Simulation summary

Formula	Symmetry	Method	Remark	Result	experiment
Sr2CrN3	P-1	HSE06	-	electronic permittivity 5.62; refractive index 2.37; birefringence 0.412; reflectance below the gap 0.165; electronic polarisability 13.5 Å³ per formula unit	-
MnPO4	C2/c	HSE06	-	electronic permittivity 3.57; refractive index 1.89; birefringence 0.203; reflectance below the gap 0.095; electronic polarisability 7.29 Å³ per formula unit	MnPO4 (purpurite, Pnma): refractive index 1.85 (single crystal, at 589 nm, least principal value), size of the birefringence 0.07 (at 589 nm)
Ca₂Mo₃O₈	P1̄	r2SCAN+U and HSE06	-	electronic permittivity 4.56; ionic permittivity 8.67; refractive index 2.14; birefringence 0.484; reflectance below the gap 0.131; electronic polarisability 22.6 Å³ per formula unit	-
TmCrO3	Pnma	HSE06	-	electronic permittivity 4.57; refractive index 2.14; birefringence 0.040; reflectance below the gap 0.131; electronic polarisability 6.89 Å³ per formula unit	-
Y₃WO₆(BO₃)	P6₃	HSE06	-	electronic permittivity 3.89; refractive index 1.97; birefringence 0.023; reflectance below the gap 0.107; electronic polarisability 19.4 Å³ per formula unit	-
Li₄MoO₅	P1̄	HSE06	-	electronic permittivity 3.82; refractive index 1.95; birefringence 0.117; reflectance below the gap 0.104; electronic polarisability 10.2 Å³ per formula unit	-
HgInPSe	R3m	HSE06	-	electronic permittivity 9.53; refractive index 3.09; birefringence 0.094; reflectance below the gap 0.261; electronic polarisability 19.1 Å³ per formula unit	-
Sr₂NbO₃N	Cmcm	HSE06	-	electronic permittivity 5.16; refractive index 2.27; birefringence 0.500; reflectance below the gap 0.151; electronic polarisability 14.4 Å³ per formula unit	-
dicesium nickel ferrocyanide	Fm3̄m	r2SCAN and HSE06	-	electronic permittivity 2.99; ionic permittivity 3.81; refractive index 1.73; birefringence 0.000; reflectance below the gap 0.071; electronic polarisability 25.3 Å³ per formula unit	-
MgRu₂O₆	P4₂/mnm	HSE06	-	electronic permittivity 9.61; refractive index 3.10; birefringence 0.361; reflectance below the gap 0.262; electronic polarisability 16.9 Å³ per formula unit	-
Ba2P7I	P21/m	HSE06	-	electronic permittivity 6.21; refractive index 2.49; birefringence 0.048; reflectance below the gap 0.183; electronic polarisability 40.2 Å³ per formula unit	-
V2MoSe4S2	P3m1	r2SCAN+U+rVV10 and PBEsol+U	has imaginary modes	electronic permittivity 17.0; refractive index 4.12; birefringence 2.130; reflectance below the gap 0.372; electronic polarisability 36.8 Å³ per formula unit; highest polar longitudinal frequency 454 cm-1	-
BiCuF6	R-3	r2SCAN and HSE06	-	electronic permittivity 3.86; ionic permittivity 7.42; refractive index 1.97; birefringence 0.093; reflectance below the gap 0.106; electronic polarisability 13.4 Å³ per formula unit	-
MgAl₄O₇	C2/c	HSE06	-	electronic permittivity 2.63; refractive index 1.62; birefringence 0.027; reflectance below the gap 0.056; electronic polarisability 11.4 Å³ per formula unit	MgAl4O7 (spinel, Fd-3m): refractive index 1.724 (at 589 nm, synthetic, alumina-rich)
Ca₃Mn₂Si₄O₁₄	C2/c	r2SCAN+U and HSE06	-	electronic permittivity 3.15; ionic permittivity 7.93; refractive index 1.77; birefringence 0.085; reflectance below the gap 0.078; electronic polarisability 27.1 Å³ per formula unit	-
Na₂Cd(PO₄)F	Pnma	r2SCAN	-	electronic permittivity 2.58; ionic permittivity 4.04; refractive index 1.61; birefringence 0.048; reflectance below the gap 0.054; electronic polarisability 9.26 Å³ per formula unit	-
MgCdGe₂As₄	I4̄	r2SCAN and r2SCAN+rVV10	-	electronic permittivity 11.7; ionic permittivity 2.10; refractive index 3.42; birefringence 0.092; reflectance below the gap 0.299; electronic polarisability 36.7 Å³ per formula unit	-
ErYAl2O6	Pmc21	r2SCAN	-	electronic permittivity 3.81; lowest optical vibration at Γ 108 cm⁻¹; highest vibration at Γ, with the longitudinal shift 765 cm⁻¹	-
Au₃F₈	P2₁/c	HSE06	-	electronic permittivity 3.12; refractive index 1.77; birefringence 0.333; reflectance below the gap 0.077; electronic polarisability 15.2 Å³ per formula unit	-
lithium dihydrogen phosphite	Pna2₁	r2SCAN	-	electronic permittivity 2.33; ionic permittivity 2.36; refractive index 1.53; birefringence 0.020; reflectance below the gap 0.044; electronic polarisability 5.27 Å³ per formula unit	LiH2PO3 (phase not stated): refractive index 1.57 (single crystal, at 530 nm, least principal value)
Ba₂Mg₂CuP₃	P6₃/mmc	HSE06	-	electronic permittivity 8.06; refractive index 2.84; birefringence 0.137; reflectance below the gap 0.229; electronic polarisability 32.7 Å³ per formula unit	-
K₂Pd₃US₆	Fmmm	PBEsol+U	-	electronic permittivity 7.05; ionic permittivity 10.5; refractive index 2.66; birefringence 0.694; reflectance below the gap 0.205; electronic polarisability 45.2 Å³ per formula unit	-
bismuth iron oxide	Pm	r2SCAN+U and HSE06	-	electronic permittivity 5.62; refractive index 2.37; birefringence 0.186; reflectance below the gap 0.165; electronic polarisability 9.81 Å³ per formula unit; highest polar longitudinal frequency 699 cm-1	BiFeO3 (rhombohedral perovskite, R3c): refractive index 2.6 (at 445 nm, 298 K, approximate peak value, sol-gel film on Si, trace Bi2Fe4O9, spectroscopic ellipsometry); BiFeO3 (R3c): size of the birefringence 0.34 (at 550 nm, optically negative, 297 K, retardation measured on an oblique cut)
LaGa(PO₄)₂	P3̄	r2SCAN	-	electronic permittivity 3.20; ionic permittivity 14.1; refractive index 1.79; birefringence 0.005; reflectance below the gap 0.080; electronic polarisability 14.3 Å³ per formula unit	-